Calculated properties

When MgCdSe₂ (P3m1, #156) is calculated with GGA-PBEsol, the elastic stiffness c33 is 75.83 GPa, the elastic stiffness c44 is 12.63 GPa, the ν_H is 0.368, the aggregate compressional wave velocity V_P is 3.917 km s⁻¹, the shear sound speed (polycrystalline) is 1.791 km s⁻¹ and the elastic Debye temperature θ_D is 199.8 K.

In the lab, unstrained GeO2 (P42/mnm) shows a C44 of 161.5 GPa (single crystal, ultrasonics). In the lab, unstrained GeO2 (rutile structure, P42/mnm) shows a C33 of 599.4 GPa (298 K). In the lab, unstrained GeO2 (rutile, P42/mnm) shows a Poisson's ratio of 0.256 (293 K, Hill average of single-crystal elastic constants, ultrasonic pulse) and a longitudinal speed of sound of 8.56 km/s (293 K, Hill average of single-crystal elastic constants, ultrasonic pulse). When rutile GeO₂ (biaxial ε_∥ = +3%, (001) plane) is calculated with GGA-PBEsol, the elastic stiffness c33 is 545.8 GPa, the elastic stiffness c44 is 122.6 GPa, the strain energy E_s is 16.29 meV atom⁻¹, the average in-plane stress (σ_xx + σ_yy)/2 (tensile > 0) is 8.823 GPa, the ν_H is 0.216 and the aggregate compressional wave velocity V_P is 7.429 km s⁻¹.

Experimentally, LiGaO2 (orthorhombic, class 2mm, Pna21) has a transverse speed of sound of 3500 m/s (piezoelectrically stiffened shear mode v4D). When LiGaO2 (I41/amd) is calculated with GGA-PBEsol, the elastic stiffness c33 is 163.2 GPa, the elastic stiffness c44 is 118.9 GPa, the ν_H is 0.225, the aggregate compressional wave velocity V_P is 7.082 km s⁻¹, the shear sound speed (polycrystalline) is 4.219 km s⁻¹ and the elastic Debye temperature θ_D is 676.1 K.

Experiment gives PbTiO3 (P4mm) at ambient pressure a C33 of 105 GPa (single crystal, Brillouin scattering). Experiment gives PbTiO3 (perovskite, P4mm) at ambient pressure a C44 of 65 GPa (300 K, Brillouin scattering). Experiment gives PbTiO3 (tetragonal perovskite, P4mm) at ambient pressure a Poisson's ratio of 0.2. Experiment gives PbTiO3 (P4mm) at ambient pressure a Debye temperature of 337 K (polycrystal, calorimetric, specific heat). We ran GGA-PBEsol on tetragonal perovskite PbTiO₃ (at p = 10 GPa) and found that its elastic stiffness c33 is 235.5 GPa, its elastic stiffness c44 is 72.27 GPa, its ν_H is 0.309, its aggregate compressional wave velocity V_P is 5.957 km s⁻¹, its shear sound speed (polycrystalline) is 3.134 km s⁻¹ and its elastic Debye temperature θ_D is 461.2 K.

When GaAlN₂ (P4/mmm, #123) is calculated with GGA-PBEsol, the elastic stiffness c33 is 398.0 GPa, the elastic stiffness c44 is 253.1 GPa, the ν_H is 0.204, the aggregate compressional wave velocity V_P is 9.201 km s⁻¹, the shear sound speed (polycrystalline) is 5.608 km s⁻¹ and the elastic Debye temperature θ_D is 890.3 K.

We ran GGA-PBEsol on Ta₃Ru₂Ti (P4/mmm, #123) and found that its elastic stiffness c33 is 293.2 GPa, its elastic stiffness c44 is 97.56 GPa, its orientationally averaged unscreened plasma frequency is 3.724 eV, its ω_p (basal plane) is 4.101 eV, its c-axis Drude plasma frequency is 2.820 eV and its (ρλ)_avg over directions is 14.38 10⁻¹⁶ Ω m².

As measured, HfB2 (P6/mmm) has a Poisson's ratio of 0.12 (AlB2 type) and a Debye temperature of 550 K. We ran GGA-PBEsol on hexagonal HfB₂ and found that its elastic stiffness c33 is 475.5 GPa, its elastic stiffness c44 is 277.9 GPa, its ν_H is 0.134, its aggregate compressional wave velocity V_P is 7.304 km s⁻¹, its shear sound speed (polycrystalline) is 4.749 km s⁻¹ and its elastic Debye temperature θ_D is 725.6 K.

In experiments on GaP (F-43m), the Poisson's ratio is 0.31 (single crystal), the longitudinal speed of sound is 6.32 km/s (298 K) and the transverse speed of sound is 3.75 km/s. In experiments on GaP (sphalerite, F-43m), the Vickers hardness is 940 kgf/mm², or 9.22 GPa (50 g load, square pyramid). We ran GGA-PBEsol on wurtzite GaP (P63mc) and found that its elastic stiffness c33 is 188.5 GPa, its elastic stiffness c44 is 42.74 GPa, its ν_H is 0.242, its Vickers hardness predicted by an empirical model is 7.937 GPa, its aggregate compressional wave velocity V_P is 6.090 km s⁻¹ and its shear sound speed (polycrystalline) is 3.553 km s⁻¹.

Experiment gives AlN (P63mc) a C33 of 395 GPa (wurtzite), a C44 of 120 GPa (wurtzite, 300 K), a Poisson's ratio of 0.24 (ceramic, 298 K, hot-pressed), a Knoop hardness of 1230 kgf/mm² (hexagonal, load 1 kgf), a longitudinal speed of sound of 10.92 km/s (single crystal, average of measured single-crystal elastic constants) and a transverse speed of sound of 6280 m/s (ceramic). We ran DFT-LDA on wurtzite AlN and found that its elastic stiffness c33 is 373.2 GPa, its elastic stiffness c44 is 114.8 GPa, its ν_H is 0.255, its Vickers hardness predicted by an empirical model is 18.69 GPa, its aggregate compressional wave velocity V_P is 10.65 km s⁻¹ and its shear sound speed (polycrystalline) is 6.106 km s⁻¹.

We ran GGA-PBEsol on AuGaO₂ (R-3m, #166) and found that its elastic stiffness c33 is 463.5 GPa, its elastic stiffness c44 is 27.82 GPa, its ν_H is 0.351, its aggregate compressional wave velocity V_P is 4.949 km s⁻¹, its shear sound speed (polycrystalline) is 2.369 km s⁻¹ and its elastic Debye temperature θ_D is 346.6 K.

We ran GGA-PBEsol on SrGaSiH (P3m1, #156) and found that its elastic stiffness c33 is 66.14 GPa, its elastic stiffness c44 is 44.35 GPa, its ν_H is 0.180, its aggregate compressional wave velocity V_P is 5.202 km s⁻¹, its shear sound speed (polycrystalline) is 3.250 km s⁻¹ and its elastic Debye temperature θ_D is 406.1 K.

When α-MgH2 (P42/mnm) (at 2.5 GPa) is calculated with GGA-PBEsol, the elastic stiffness c33 is 144.8 GPa, the elastic stiffness c44 is 39.19 GPa and the ν_H is 0.299.

We ran GGA-PBEsol on MgCuP (P6₃/mmc, #194) and found that its elastic stiffness c33 is 100.1 GPa, its elastic stiffness c44 is 16.66 GPa, its ν_H is 0.346, its aggregate compressional wave velocity V_P is 5.541 km s⁻¹, its shear sound speed (polycrystalline) is 2.686 km s⁻¹ and its elastic Debye temperature θ_D is 361.9 K.

When CdZnSSe (P3m1, #156) is calculated with GGA-PBEsol, the elastic stiffness c33 is 113.5 GPa, the elastic stiffness c44 is 17.72 GPa, the ν_H is 0.348, the aggregate compressional wave velocity V_P is 4.234 km s⁻¹, the shear sound speed (polycrystalline) is 2.046 km s⁻¹ and the elastic Debye temperature θ_D is 238.9 K.

We ran GGA-PBEsol on Ta₂GeSi₃ (P4mm, #99) and found that its elastic stiffness c33 is 408.5 GPa, its elastic stiffness c44 is 187.3 GPa, its orientationally averaged unscreened plasma frequency is 5.517 eV, its ω_p (basal plane) is 5.880 eV, its c-axis Drude plasma frequency is 4.706 eV and its (ρλ)_avg over directions is 13.21 10⁻¹⁶ Ω m².

We ran GGA-PBEsol on NbMo₃N₄ (P-6m2, #187) and found that its elastic stiffness c33 is 781.9 GPa, its elastic stiffness c44 is 252.4 GPa, its ν_H is 0.236, its aggregate compressional wave velocity V_P is 8.687 km s⁻¹, its shear sound speed (polycrystalline) is 5.103 km s⁻¹ and its elastic Debye temperature θ_D is 781.4 K.